hexagonal TlLuF6 (P-6m2) by r2SCAN -> volume 11.3 Å³/atom
Rh2PbBi (P-6m2) by anisotropic Eliashberg theory in PBEsol -> superconducting temperature by anisotropic Eliashberg theory 0.1 K
zircon-type YVO4 by PBE -> lowest optical phonon at the zone centre (negative if imaginary) 100.0 cm⁻¹
rhombohedral SrRhPdHg (R3m) by r2SCAN -> density 10.00 g/cm³, energy above competing phases 31 meV/atom, cohesive energy 3.38 eV/atom, states at Fermi level 0.33 per eV per atom
orthorhombic WMoC (Pna21) by r2SCAN -> density 13.00 g/cm³, energy above competing phases 47 meV/atom, cohesive energy 7.15 eV/atom, states at Fermi level 0.48 per eV per atom
Nb2CSn MAX phase by PBEsol -> energy of formation -0.54 eV/atom
tetragonal ordered ZnSe0.5S0.5 (P-4m2) by HSE06 -> computed band gap 2.83 eV
orthorhombic perovskite BaZrS3 (101) surface by r2SCAN+rVV10 (remark: may be polar) -> surface energy 0.75 J/m2
monoclinic Ga2NbSbO8 (P2) by HSE06 -> computed least direct gap 4.72 eV
TiTcO4 (P-421m) by r2SCAN -> net moment 0.00 μB/atom
orthorhombic W2RuB2 (Immm) by r2SCAN -> net moment 0.00 μB/atom
C15 LaPt2 (Fd-3m) by WC -> volume 19.5 Å³/atom; vs experiment: volume = 19.63 Å³/atom (diffraction)
Ca2TiGeO6 (P21/c) by r2SCAN -> energy of formation -2.97 eV/atom
monoclinic ordered Sn0.375Ge0.625S0.375Se0.625 (Pm) by HSE06@PBE -> computed band gap 0.99 eV
LiCu (P4/mmm) by r2SCAN -> density of states within about 0.4 eV of the Fermi level 0.301 states/eV per atom
rhombohedral ZnSiO3 (R-3c) by r2SCAN -> mean electron mass 0.36 m_e